Simulation summary

[HSE] tin lead oxide Sn5Pb3O12 in P1, #1 (remark: doubtful: it includes the strain energy of another functional's geometry): energy of mixing ΔE_mix (reference states: Pb2O3 and Sn2O3, both in space group P21/c) = 65.58 meV per atom
[PBEsol+DMFT] NiWO4 (nickel tungstate) in P21/c, #14, (001) surface plane, 10.0 Å film: calculated band gap Eg = 2.35 eV; vs lab value: bulk NiWO4 (wolframite, P2/c): band gap 2.97 eV
[PET-MAD-S 1.6+D3(BJ) (machine-learned potential)] ScIn3GaN5 in R3m: lowest ω_opt(Γ) (< 0 if imaginary) = 51.83 cm⁻¹
[r2SCAN+rVV10] Cs2CuPuI6 in C2/m: energy above hull (E_hull) = 29 meV per atom, energy of cohesion = 3.14 eV atom⁻¹, mass density = 5.27 g/cm³, ΔHf (incl. SOC) = -1.303 eV atom⁻¹
[r²SCAN] Sr2Pt3GaSn4 in P-4m2: minimum platinum–tin bond distance d_min = 2.64 Å, minimum gallium–tin bond distance d_min = 2.74 Å, minimum strontium–tin bond distance d_min = 3.50 Å
[r²SCAN] samarium copper phosphide SmCuP2 in I4/mmm, #139: bare conduction-electron plasma energy Ep = 4.97 eV, lowest principal unscreened plasma frequency = 1.29 eV, energy of the lowest-lying plasmon = 17.26 eV, solar absorptivity of the opaque material = 48 %, luminous transmittance of a 10 nm thick film = 35 %, width of the hyperbolic region = 0.45 eV
[r²SCAN] BaO2 (barium peroxide) in Pnma, #62: average Ba vibrational frequency ωav = 103 cm⁻¹, average O vibrational frequency ωav = 333 cm⁻¹
[r²SCAN] β-cadmium oxalate: ε∞ = 2.97, ionic part of the relative permittivity = 3.82, refraction index = 1.72, birefringence Δn = 0.254, below-gap reflectance = 0.070, electronic part of the polarisability (αel) = 7.80 Å³ per formula unit
[r²SCAN] Ba1 C2 O6 Sr1 in C2/c, #15 (remark: without LO-TO splitting): highest Γ-point phonon frequency = 1475 cm⁻¹
[HSE] LaAu9In2 in R-3m: calculated band gap Eg = 0.00 eV
[r2SCAN+rVV10] LiHgSCl in R3m: me* (DOS) = 0.16 m_e, effective DOS Nc (T = 300 K) = 1.6e+18 cm⁻³, CB1–CB2 separation = 3.91 eV, effective hole mass = 0.55 m_e, hole density-of-states effective mass = 2.0 m_e, effective density of states at the valence band edge at 300 K = 6.9e+19 cm⁻³
[r²SCAN] intermetallic RhIrCuGa in F-43m, #216: reflectance at 450 nm = 49 %, reflectance at 550 nm = 52 %, reflectance at 633 nm = 53 %, reflectance at 650 nm = 53 %
[r²SCAN] Mg2Y3Sn in P-3m1: volume per atom = 26.7 A^3/atom
[r2SCAN+rVV10] cerium gold bromide CeAuBr6 in C2/m, #12: maximum sphere-projected spin moment = 0.30 μ_B
[GGA-PBEsol] intermetallic Mn3PtPdNi7 in Pmmm, #47: total magnetic moment per atom = 1.20 μ_B/atom
[HSE] SrAl2O4 (strontium aluminate) in C2, #5, -1.5% biaxial strain in the (010) plane: calculated lowest direct bandgap = 6.129 eV; vs lab value: unstrained SrAl2O4 (P21): optical gap 6.5 eV (onset of fundamental absorption in VUV spectra)